{"compound": "tetragonal EuCd11", "space_group": "I41/amd, tetragonal", "system": "neutral He_i, 24 atoms per supercell", "method": "DFT (r2SCAN)", "density of states within about 0.4 eV of the Fermi level [states/eV per atom]": 0.462, "spin polarisation near the Fermi level [%]": 51.61, "net spin moment of the cell [μB]": 14.12, "largest spin moment on one atom [μB]": 6.564}
{"compound": "monoclinic Cu2HfTe3", "space_group": "P21/m, monoclinic", "method": "r2SCAN+rVV10", "volume [Å³ per atom]": 25.7, "expt.": "Cu2HfTe3 (C2/m): volume 24.42 Å³/atom (diffraction)"}
{"compound": "orthorhombic Fe2Rh2Pt5", "space_group": "Fmmm, orthorhombic", "method": "DFT (r2SCAN)", "electrons per atom (filled shells, Fe 3d)": 6.4, "band centre from the Fermi level (filled shells, Fe 3d) [eV]": -3.88, "electrons per atom (filled shells, Rh 4d)": 8.3, "band centre from the Fermi level (filled shells, Rh 4d) [eV]": -2.56, "electrons per atom (filled shells, Pt 5d)": 9.0, "band centre from the Fermi level (filled shells, Pt 5d) [eV]": -3.62}
{"compound": "hexagonal PtSn", "method": "PET-OMat-S (machine-learned potential)", "remark": "without LO-TO splitting", "highest zone-center phonon [cm⁻¹]": 180}
{"compound": "(100)-oriented tetragonal Be2NiO3 surface", "space_group": "P42/mmc, tetragonal", "system": "non-spin-polarized", "method": "DFT (r2SCAN)", "remark": "may be polar", "surface energy [J/m²]": 1.88}
{"compound": "triclinic LaFeO2(O2)", "space_group": "P-1, triclinic", "method": "r2SCAN+U", "bulk modulus [GPa]": 114}
{"compound": "orthorhombic MgRuIn", "space_group": "Pmmm, orthorhombic", "method": "DFT (r2SCAN)", "lowest optical phonon at the zone centre (negative if imaginary) [cm⁻¹]": 126.0}
{"compound": "Ba2Au4Ge3Sb", "space_group": "P-4m2", "method": "DFT (r2SCAN)", "absorption of a small sphere in water (400 to 700 nm) [μm²/μm³]": 19, "absorption of a small sphere in water (700 to 1350 nm) [μm²/μm³]": 7.5}
{"compound": "MgCu3Al9", "space_group": "C2/m", "method": "DFT (r2SCAN)", "mean Bader basin volume (Mg) [Å³]": 7.0, "mean Bader basin volume (Cu) [Å³]": 19.2, "mean Bader basin volume (Al) [Å³]": 15.1}
{"compound": "monoclinic MnSbTe2I", "space_group": "C2/m, monoclinic", "method": "hybrid DFT (HSE06)", "calculated least direct gap [eV]": 1.75, "calculated band gap with spin-orbit coupling [eV]": 1.45}
{"compound": "monoclinic Cu(C4H4N2)(SCN)", "space_group": "P21, monoclinic", "system": "V_N, Wyckoff 2a, (x, y, z) = (0.13, 0.93, 0.42), μ_i fixed by the compound's decomposition products", "method": "r2SCAN+rVV10 with HSE06 band edges", "formation energy with Fermi level at valence band top (charge -1) [eV]": 1.21}
{"compound": "TaNi6In", "space_group": "P4/mmm", "method": "DFT (r2SCAN)", "plasma frequency [eV]": 2.32, "rms Fermi velocity [×10⁵ m/s]": 4.53, "resistivity times mean free path [×10⁻¹⁶ Ω m²]": 44.6, "lowest plasma frequency [eV]": 2.22, "highest plasma frequency [eV]": 2.37, "resistivity times mean free path along best axis [×10⁻¹⁶ Ω m²]": 42.5}
{"compound": "In8Te12S3", "space_group": "C2/c", "method": "r2SCAN+rVV10", "mean Bader charge (In) [e]": 0.95, "mean Bader charge (Te) [e]": -0.38, "mean Bader charge (S) [e]": -0.99}
{"compound": "monoclinic Cu2HfTe2Se", "space_group": "C2/m, monoclinic", "method": "r2SCAN shifted to the HSE06 gap", "refractive index at long wavelengths": 3.50, "electronic permittivity": 12.3, "refractive index at 589 nm": 3.94, "birefringence at long wavelengths": 0.120, "birefringence at 589 nm": 0.502, "onset of direct absorption at 1 per μm [eV]": 0.89}
{"compound": "Sc6Si2AsSe3", "space_group": "C2/m", "method": "DFT (r2SCAN)", "shear modulus [GPa]": 55.7, "Young's modulus [GPa]": 137, "Poisson ratio": 0.23, "density [g/cm³]": 4.28, "hydrostatic bulk modulus [GPa]": 83.4, "universal anisotropy index": 0.35}
{"compound": "Ni7Pt2", "space_group": "P-62m", "method": "BLYP", "magnetic moment [μB per atom]": 0.59}